First-principles data

Formula, Space group, System, Functional, Remark, Result, experiment
rhombohedral gold calcium antimonide Au4CaSb2, "R-3m, no. 166", -, r²SCAN, -, atomic volume 22.7 Å^3/atom, -
chalcopyrite CuGaTe2, -, -, r2SCAN+rVV10, -, shear elastic modulus 28.3 GPa; Young modulus 72.9 GPa; Poisson ratio 0.29; calculated density 5.99 g/cm³; bulk modulus of elasticity 57.7 GPa; AU 0.70, "Young's modulus 60.4 GPa (chalcopyrite, ultrasound), density 5.95 g/cm³ (chalcopyrite, 298 K), bulk modulus 51.5 GPa (from speeds of sound)"
tetragonal NdBi2O4I, "P4/mmm, no. 123", -, r²SCAN, -, root-mean-square displacement of Nd along one axis at 0 K 0.033 angstrom; root-mean-square displacement of Bi along one axis at 0 K 0.031 angstrom; root-mean-square displacement of O along one axis at 0 K 0.057 angstrom; root-mean-square displacement of I along one axis at 0 K 0.045 angstrom, -
monoclinic PuSeF, "P21/m, no. 11", -, r2SCAN shifted to the HSE06 gap, -, theoretical blueshift of the absorption onset from the bandgap 0.48 eV; threshold energy for direct absorption of 10 per micrometer 2.41 eV; absorption coefficient at 589 nm from direct transitions 0.037 per μm; limiting efficiency of a 0.5-micrometre-thick solar cell based on the direct absorption spectrum 12.5 %, -
orthorhombic lead zirconium titanium oxide Pb3ZrTi2O9, "Pmm2, no. 25", -, r²SCAN, -, bulk modulus B0 91 GPa, -
monoclinic zirconium tantalum niobium silicide ZrTa2NbSi2, "Cm, no. 8", -, PBEsol, -, frequency of the lowest Γ-point optical mode (negative values denote imaginary frequencies) 108.9 cm^-1; total EPC strength λ 0.436; electronic MFP λe (T = 300 K) 4.512 nm, -
orthorhombic magnesium zirconium oxide MgZrO3, "Pnma, no. 62", -, r²SCAN, -, "rate of change of the band gap with pressure 14.1 meV/GPa; theoretical bandgap volume deformation potential αV -2.46 eV; theoretical direct band gap deformation potential ∂Eg,dir/∂ln V -2.46 eV; bulk modulus of elasticity 174 GPa", -
tetragonal Mg4NiSTe4, "I-4, no. 82", -, PBEsol+DMFT, -, maximum dynamically screened moment of a d shell in the paramagnetic state 0.763 μB; maximum instantaneous local moment of a d shell 1.089 μB; quasiparticle mass renormalization 1.644, -
rhombohedral ordered Ga0.8Al0.2Sb, "R3m, no. 160", -, HSE06 + SOC, -, "undoped electrical conductivity over relaxation time along the a axis at 600 K 0.0018 ×10¹⁸ per Ω m s; undoped electrical conductivity over relaxation time along the a axis at 900 K 0.047 ×10¹⁸ per Ω m s; σc/τ (undoped, 600 K) 0.0013 ×10¹⁸ per Ω m s; σc/τ (undoped, 900 K) 0.035 ×10¹⁸ per Ω m s", -
hcp Ru, "P63/mmc, no. 194", "(10-10) facet, Ru termination above Ru", r²SCAN, -, mean in-plane tensile surface stress 2.8 N/m, -
CsRbGeTe2Se, C2/m, -, r2SCAN+rVV10, -, theoretical band gap 1.31 eV, -
C10H16Br2N2O2S, P-1, -, r2SCAN+rVV10, -, Bader volume averaged over C sites 7.7 Å3; Bader volume averaged over H sites 5.7 Å3; Bader volume averaged over O sites 17.4 Å3; Bader volume averaged over N sites 10.7 Å3; Bader volume averaged over S sites 18.0 Å3; Bader volume averaged over Br sites 39.6 Å3, -
Zr6CoBi2, P-62m, -, r²SCAN, -, unscreened Drude plasma energy 3.08 eV; minimum unscreened plasma energy over polarizations 1.72 eV; position of the lowest plasmon resonance 17.01 eV; solar absorptance αs (opaque) 46 %; luminous transmittance T_lum for a 10 nm thin film 25 %; width of the hyperbolic frequency range 0.00 eV, -
monoclinic silver bismuth telluride Ag5BiTe6, "C2/m, no. 12", -, r²SCAN, -, density of states within about 0.4 eV of the Fermi energy 0.530 states/eV per atom, -
Ca2MgAs2, Cmc21, -, r²SCAN, signs depend on the cell's orientation, NLO coefficient d32 -10.5 pm/V; NLO coefficient d33 -5.17 pm/V; NLO coefficient d31 4.96 pm/V, -
NiAs-type NbS, -, +1% [1-100] uniaxial strain, HSE06, without LO-TO splitting, highest-frequency Γ mode without LO–TO splitting 394 cm^-1, -